Ir2PtNi (I-4m2), on the lattice of Ir2CoNi
functional: r2SCAN
remark: without LO-TO splitting
highest optical phonon frequency at Γ: 275 cm^-1

C4H14Cl2N2Pd (P21/c)
functional: r2SCAN+rVV10
energy above the convex hull: 141 meV/atom
cohesive energy Ec: 3.80 eV atom⁻¹
volumetric mass density: 1.99 g/cm3

C8H10Cl2O4Pb2 (P21/c)
functional: r2SCAN+SOC
valence-band spin splitting Δv: 0.00 meV
valence-band spin-splitting constant: 0.00 eV Å
energy separation of the spin-split conduction bands: 0.00 meV
conduction band spin splitting parameter αc: 0.00 eV Å

La2MgO4 (Cmce), (111) surface plane, terminated by O over O and La, from the bulk band edges
functional: r2SCAN
E_vac − E_CBM: 1.04 eV

Ba3Ag2Zn3 (Cmcm)
functional: r2SCAN
L*: 84
CIE a*: 1
b* (CIELAB color): 5
C* (CIELAB color): 5

Ba2LaNbO6 (C2/m)
functional: r2SCAN
bulk modulus K: 130 GPa

two-layer pseudowollastonite (monocalcium silicate) (C2/c), +1.2% [001] uniaxial strain
functional: HSE06
calculated lowest direct band-gap energy E_dir: 6.571 eV

Zr4TiIn (P4/mmm)
functional: OFR2
volume: 21.5 Å3/atom

Sb (elemental antimony) (Pmma)
functional: r2SCAN+rVV10
elastic constant C11: 83.3 GPa
elastic constant C12: 4.3 GPa
elastic constant C13: 36.1 GPa
elastic constant C22: 123 GPa
elastic constant C23: -15.0 GPa
elastic constant C33: 51.3 GPa

NbVAs (Pnma)
functional: r2SCAN
G: 91.3 GPa
Young's modulus: 238 GPa
lateral contraction ratio ν: 0.30
volumetric mass density: 7.98 g/cm3
modulus of hydrostatic compression: 201 GPa
elastic anisotropy index Aᵁ: 0.62

Pa-3 PdAs2(110) on P63/mmc InSe(0001)
functional: r2SCAN+rVV10
minimum atom–atom distance between film and substrate: 3.05 Å
interfacial dipole energy: 0.209 eV

wurtzite-derived Mg2PN3
functional: evGW@r2SCAN
calculated energy gap: 6.03 eV
lab value: band gap = 5.3 eV (powder, N K-edge X-ray emission and absorption spectroscopy)

GaSb(110) [F-43m]/CuAlTe2(110) [I-42d], fit 4
functional: r2SCAN+rVV10
interfacial work of separation: 0.55 J/m2
d_min across the interface: 2.32 Å
dipole at the interface: -0.08 eV

CoPdAu (P4/nmm)
functional: r2SCAN
average net Bader charge per Co atom: 0.27 e
average net Bader charge per Pd atom: -0.20 e
average net Bader charge per Au atom: -0.07 e

Ag2CuAl2 (R-3m), neutral Cu_i center, simulation box of 35 atoms
functional: r2SCAN
remark: doubtful: the cells may differ in a second way, such as a distortion that only some of them made, so their differences needn't come from the stated change
largest displacement magnitude among host-lattice atoms: 1.928 Å

Hf2Au2In (P42/mnm), Tl substituting for In, 1 in 8
functional: r2SCAN
substitution energy: 0.77 eV

Cs2PdI2Cl4 (I4/mmm), electrons
functional: r2SCAN+SOC
remark: The undoped crystal's own electrons and holes change the coefficient by 10 μV/K or more up to 10¹⁹ per cm³ at 900 K, and the second set's often at heavier doping and lower temperature too. Those values hang on the gap, and on giving electrons and holes the same relaxation time. r2SCAN usually makes a gap too narrow. HSE06 gives these bands a gap of 1.30 eV
maximum power factor per unit relaxation time (PF/τ) for Seebeck magnitudes ≥ 100 μV/K at 300 K: 21 ×10¹⁰ W/(m K² s)

K2HgAuCl6 (C2/m)
functional: r2SCAN+rVV10 shifted to the HSE06 gap
calculated energy difference ΔE (absorption onset minus band gap): 0.04 eV
optical absorption edge at 10 μm⁻¹ (direct transitions only): 1.58 eV
direct absorption coefficient at 589 nm: 0.00 per μm
ideal solar cell efficiency η (thickness L = 0.5 μm, direct absorption): 12.9 %

K3CeU2Se6 (C2/m)
functional: r2SCAN+rVV10
energy above the convex hull: 0.0 meV/atom
cohesive energy Ec: 4.71 eV atom⁻¹
volumetric mass density: 5.45 g/cm3
ΔHf (incl. SOC): -1.747 eV atom⁻¹

B2 TiCo
functional: r2SCAN
spectral reflectance R(λ) at 450 nm: 54 %
spectral reflectance R(λ) at 550 nm: 48 %
spectral reflectance R(λ) at 633 nm: 47 %
spectral reflectance R(λ) at 650 nm: 47 %

KTaO3/La0.5Y0.5Sc0.5Lu0.5O3 on La0.5Y0.5Sc0.5Lu0.5O3(001)
functional: a dielectric-dependent hybrid+SOC
remark: this method failed a lab check: barrier for electrons
conduction band step from KTaO3 to La0.5Y0.5Sc0.5Lu0.5O3: 2.923 eV

Pb9Te2Se (C2/m)
functional: BEEF-vdW
volume: 34.8 Å3/atom

Cr2CoC (Pnma)
functional: r2SCAN
D(EF): 0.40 per eV per atom

Ag6CdGa (P4/mmm)
functional: PBEsol
average DOS within approximately ±0.2 eV of the Fermi level: 0.313 states/eV per atom